Crystal	Space group	System	Method	Result	experimental value
GeSb$_2$SeTe$_3$	-	Br$_{Se}$ in a sheet, 1 in 4	PBEsol	ΔE$_{sub}$ -0.3 eV	-
Li$_2$CN$_2$	I4/mmm, #139	at 9 GPa	PBEsol	CBM effective mass 0.66 m₀	-
Ga$_2$AlNAs$_2$	I-4m2, #119	-	PBEsol	volume per atom 18 Å³ per atom	-
Rh2IrPt4Cu2	I4mm	-	r2SCAN+rVV10	total magnetic moment per atom 0.0 μ_B/atom	-
HgTaS$_2$	P6$_3$/mmc, #194	-	r2SCAN+rVV10, for the best-conducting or the mean polarisation	lowest plasmon excitation energy (polarization-averaged or polarized along the best-conducting direction) 1.20 eV	-
wurtzite AlN	P63mc	at 3 GPa	PBE	volume per atom 11 Å³ per atom	AlN (P63mc) at ambient pressure: volume 10.43 Å³/atom (diffraction)
TlSbF$_8$	P2$_1$, #4	-	r2SCAN+rVV10	ΔE vs. competing phases 35 meV per atom	-
Tl$_2$AgSbSe$_4$	C2/c, #15	-	r2SCAN+rVV10	crystallographic density D$_x$ 7.89 g/cm³; ΔE vs. competing phases 16 meV per atom; cohesive energy of the solid 2.98 eV per atom; DOS at E$_F$ 0.42 per eV per atom	-